Computed values

crystal	symmetry	case	theory	remark	result	lab value
ordered Mg$_{0.4}$Cd$_{0.6}$S	R3m	(0001) in-plane biaxial strain of -0.75%	DFT-r2SCAN	-	static dielectric constant 7.7	-
ScMg2Pd2Ga	Pmc21	-	DFT-r2SCAN	-	states at the Fermi level 0.45 per eV per atom	-
ZrI$_{3}$	P6$_{3}$/mcm	-	r²SCAN+rVV10	-	formation energy -1.11 eV/atom	formation enthalpy = -431 kJ/mol (hexagonal)
BaAuGe	P6$_{3}$/mmc	-	DFT-r2SCAN	-	electrons per atom (filled shells, Ge 4p) 3.6; band centre from the Fermi level (filled shells, Ge 4p) -1.91 eV	-
CaCN2	Pnma	-	DFT-r2SCAN	-	elastic constant (C11) 116 GPa; elastic constant (C12) 34.3 GPa; elastic constant (C13) 57.1 GPa; elastic constant (C22) 105 GPa; elastic constant (C23) 42.7 GPa; elastic constant (C33) 100 GPa	-
NbCo$_{2}$Cu	P4/mmm	-	DFT-r2SCAN	-	interband ε2 (3 eV) 24; interband ε2 (5 eV) 8.9	-
Ga4As3P	P-43m	Mg on Ga's site, in the growth that favours it most	r²SCAN with HSE06 band edges	-	formation energy with Fermi level in mid gap 0.33 eV	-
amorphous tantalum aluminum titanium oxide (Al/(Ta+Al+Ti) = 0.29, Ti/(Ta+Al+Ti) = 0.17)	-	-	r²SCAN+rVV10	a learned potential made the glass	mean Born charge (Al) 3.28 e; mean Born charge (O) -2.30 e; mean Born charge (Ta) 5.79 e; mean Born charge (Ti) 4.69 e	-
C14H19N3	P21	-	r²SCAN+rVV10	-	electron mass (along b) 1.3 m_e; electron mass (along a) 3.7 m_e	-
cubic spinel Ge$_{3}$N$_{4}$	-	10 GPa	r²SCAN+D3(BJ)	-	lowest optical phonon at the zone centre (negative if imaginary) 162.6 cm⁻¹; mean electronic relative permittivity 6.006; long-wavelength refractive index (mean over directions) 2.451; birefringence (extraordinary less ordinary index) 0.000	Ge3N4 (Fd-3m) at ambient pressure: refractive index = 2.4 (Brillouin scattering combined with laser ultrasonics)
chalcostibite CuSbS$_{2}$	-	-	r²SCAN+rVV10	-	electrons per atom (filled shells, Cu 3d) 9.7; band centre from the valence band top (filled shells, Cu 3d) -2.03 eV; electrons per atom (filled shells, Sb 5s) 1.8; band centre from the valence band top (filled shells, Sb 5s) -8.96 eV; electrons per atom (filled shells, Sb 5p) 2.5; electrons per atom (filled shells, S 3p) 4.7	-
HfRuGa	P$\bar{6}$2m	-	DFT-r2SCAN	-	states at the Fermi level per eV per atom of its element (Hf 5d) 0.79; states at the Fermi level per eV per atom of its element (Ru 4d) 0.54; states at the Fermi level per eV per atom of its element (Ga 4s) 0.034; states at the Fermi level per eV per atom of its element (Ga 4p) 0.50	-